Simulation summary

formula & space group & case & method & remark & result & observed \\
\hline
Sn2Se5 & C2/m & - & PBEsol & - & average volume per atom 27.7 Å^3/atom & - \\
TiMo2Se6 & P3m1 & -0.5% biaxial strain in the (0001) plane & r²SCAN+D3(BJ) & - & perpendicular strain ε_⊥ along the (0001) normal 0.271 % & - \\
La5Si2Bi2 & Cmce & - & r²SCAN+rVV10 & - & ρ × λ (worst axis) 58.3 ×10⁻¹⁶ Ω m²; spin polarization P of the electric current 44 % & - \\
delafossite CuAlO2 & R-3m & - & HSE06 & - & total magnetic moment per atom 0.00 μB/atom & - \\
amorphous silicon boron oxynitride (B/(Si+B) = 0.26, N/(N+O) = 0.47) & - & - & r2SCAN & a learned potential made the glass & total dielectric constant (electronic + ionic) 5.164 & - \\
IrCu2Ag & P-3m1 & ISPIN = 1 & r2SCAN & - & crystal density 12.88 g/cc; crystal binding energy relative to isolated atoms 4.37 eV/atom; N(E_F) 0.429 per eV per atom & - \\
Rb2ThSi3O9 & P63/m & - & r2SCAN & - & Rb-projected mean phonon frequency 68 cm⁻¹; Th-projected mean phonon frequency 127 cm⁻¹; Si-projected mean phonon frequency 592 cm⁻¹; O-projected mean phonon frequency 469 cm⁻¹ & - \\
LaRu2SiAs & I4mm & - & PET-OMAD-S (machine-learned potential) & - & heat of formation -0.85 eV/atom & - \\
SrGa2Te4 & I422 & - & HSE06 & - & computed smallest valence-to-conduction band separation at the same k-point 1.36 eV; computed E_g (with SOC) 0.84 eV & SrGa2Te4 (I4/mcm): band gap 0.93 eV (powder, 295 K, diffuse reflectance) \\
Nb4Co3Ni & Amm2 & - & r2SCAN & without LO-TO splitting & top zone-centre optical mode 250 cm⁻¹ & - \\
CuMg4O5 & C2/m & at T = 300 K & r2SCAN & - & phonon frequency at 50% of cumulative κ_lat (grain size 100 nm) 172 cm⁻¹; phonon frequency at 90% of cumulative κ_lat (grain size 100 nm) 400 cm⁻¹ & - \\
I-Cu2WS4 & - & missing sulfur atom & DD-RSH-CAM & - & (+/0) CTL above the VBM 0.47 eV; (+/0) CTL below the CBM 2.33 eV & - \\